First-principles data

According to DFT-r2SCAN, orthorhombic Cu2InPt5 (space group Pbam, orthorhombic) has a Pt 5d PDOS per atom integrated over occupied states of 9.1, a centre of gravity of the occupied Pt 5d states with respect to the Fermi energy of -3.17 eV, a Cu 3d PDOS per atom integrated over occupied states of 9.7, a centre of gravity of the occupied Cu 3d states with respect to the Fermi energy of -2.40 eV, an In 5s PDOS per atom integrated over occupied states of 1.1 and a centre of gravity of the occupied In 5s states with respect to the Fermi energy of -6.98 eV. According to DFT-r2SCAN, the Al_Si-F_O associate in sinoite (N2OSi2) has a (0/−2) thermodynamic transition level above the valence band edge of 4.17 eV. At the r2SCAN with HSE06 band edges level, the F_O defect in triclinic Ba3Nb2O18P4 (space group P-1, triclinic) (Wyckoff 2i, x = 0.23, y = 0.57, z = 0.6, growth conditions giving the defect its lowest formation energy) shows a defect formation enthalpy with the Fermi energy at midgap of -0.57 eV. According to DFT-r2SCAN, orthorhombic In5La6Sb (space group Immm, orthorhombic) has a modulus of elasticity in shear of 22.0 GPa, a modulus of elasticity in tension of 57.6 GPa, a Poisson's ratio σ of 0.31, a calculated density of 6.90 g/cc, a K of 49.0 GPa and a universal elastic anisotropy index of 1.4. At the DFT-r2SCAN level, monoclinic Ca2InNbO6 (space group P2_1/c, monoclinic) shows a Ca RMS displacement per axis at 298 K of 0.086 Å, an In RMS displacement per axis at 298 K of 0.061 Å, a Nb RMS displacement per axis at 298 K of 0.058 Å and an O RMS displacement per axis at 298 K of 0.085 Å. According to a dielectric-dependent hybrid with spin–orbit coupling, β-Al0.25Ga1.75O3/β-Ga2O3 on β-Al0.5In0.25Ga1.25O3(−201) (remark: this method failed a lab check: barrier for holes) has a VBO (β-Al0.25Ga1.75O3 relative to β-Ga2O3) of 0.00585 eV. According to DFT-HSE06, Sc2O3 (space group R-3) has a computed smallest direct gap of 5.96 eV and a computed band gap with SOC of 5.90 eV. Measurements on Sc2O3 (Ia-3) find an optical gap of 5.65 eV (polycrystal, Tauc analysis of the UV absorption edge). Measurements on Sc2O3 (bixbyite, Ia-3) find a band gap of 6.3 eV. According to DFT-r2SCAN, orthorhombic Li2S3Si (space group Cmc2_1, orthorhombic) has a formation enthalpy of -1.2 eV/atom. At the r2SCAN shifted to the HSE06 gap level, tetragonal CaF8Li2Zr (space group I-4, tetragonal) shows a zero-frequency electronic refractive index of 1.49, an electronic contribution to the dielectric constant of 2.23, a refractive index at 589 nm of 1.50, a long-wavelength Δn of 0.010, a Δn(589 nm) of 0.011 and an Abbe number (νd) of 92. According to DFT-r2SCAN, hexagonal BaGaSn (space group P6_3/mmc, hexagonal) has a Vzz(Ga) of 2.50 ×10²¹ V/m², an EFG asymmetry parameter η at the Ga site of 0.00, a magnitude of e²qQ/h at the Ga site of 10.4 MHz, a highest Ga NQR frequency of 5.18 MHz, a Vzz(Sn) of -6.87 ×10²¹ V/m² and an EFG asymmetry parameter η at the Sn site of 0.00. At the r2SCAN+rVV10 level, rhombohedral CsI6In2Y (space group R3, rhombohedral) shows an atomic volume of 47 A^3/atom. According to DFT-HSE06, orthorhombic Ca4FeN4 (space group Ibca, orthorhombic) has a computed VBM–CBM gap of 1.7 eV.